Simulation summary

crystal & symmetry & case & method & remark & result & measured \\
\hline
SrCeVO4 & I4mm & - & r²SCAN+U shifted to the HSE06 gap & - & calculated optical absorption onset relative to E_g 1.11 eV; direct absorption onset at α = 10 μm⁻¹ 3.71 eV & - \\
C8H6Br2CuN2 & C2/m, no. 12 & - & r²SCAN+rVV10 & - & VB1–VB2 splitting in the spin channel of the VBM 0.00 eV & - \\
BaCoTeO5 & C2/c, no. 15 & - & r²SCAN+U & - & number of electrons in occupied 5p states per Te atom 1.2; VBM-referenced center of mass of the occupied Te 5p partial DOS -6.03 eV; number of electrons in occupied 2p states per O atom 5.2; VBM-referenced center of mass of the occupied O 2p partial DOS -2.85 eV & - \\
ScCo3Si7 & R-3c, no. 167 & - & r2SCAN & - & Im ε_inter at ħω = 3 eV 20; Im ε_inter at ħω = 5 eV 17 & - \\
YZr2Pt2AuSb4 & Cc, no. 9 & - & r2SCAN & - & calculated Kane parameter E_p for the transition across the lowest direct bandgap 0.00 eV & - \\
MgZn2BeO4 & I-42m, no. 121 & - & r2SCAN & - & average LO phonon energy 84 meV & - \\
α-MgSO4 & - & hole carriers & r²SCAN+SOC & - & peak thermoelectric power factor per relaxation time at 300 K 20 ×10¹⁰ W/(m K² s); peak thermoelectric power factor per relaxation time at 600 K 38 ×10¹⁰ W/(m K² s); peak thermoelectric power factor per relaxation time at 900 K 45 ×10¹⁰ W/(m K² s) & - \\
CuAgSb & I4/mmm, no. 139 & - & r2SCAN & - & N(E_F) 0.36 per eV per atom & - \\
BaW2TeO9 & P21, no. 4 & - & r2SCAN & - & isochoric specific heat capacity (298 K) 0.314 J/(g K) & - \\
BaLaMn2S5 & P4/mmm, no. 123 & - & r2SCAN & metallic, and in good metals electrons carry most of the heat & K/G 2.46; longitudinal sound velocity 4.67 km s⁻¹; transverse speed of sound 2.40 km s⁻¹; average speed of sound 2.69 km s⁻¹; Debye temperature (Θ_D) 281 K; κ_L,min 0.65 W/mK & - \\
LuPtSn & P-62m, no. 189 & - & r2SCAN & - & plasma energy ħω_p 3.25 eV; v_F,rms 5.34 ×10⁵ m/s; product of resistivity and mean free path 26.4 ×10⁻¹⁶ Ω m²; ω_p,min 2.52 eV; largest intraband plasma frequency 4.35 eV; ρλ product along the best axis 14.0 ×10⁻¹⁶ Ω m² & - \\
Ag2MoO4 & Fd-3m & - & r2SCAN & without LO-TO splitting & maximum zone-center phonon frequency (no LO-TO splitting) 866 cm^-1 & highest zone-centre phonon 872 cm⁻¹ (powder, 295 K, micro-Raman) \\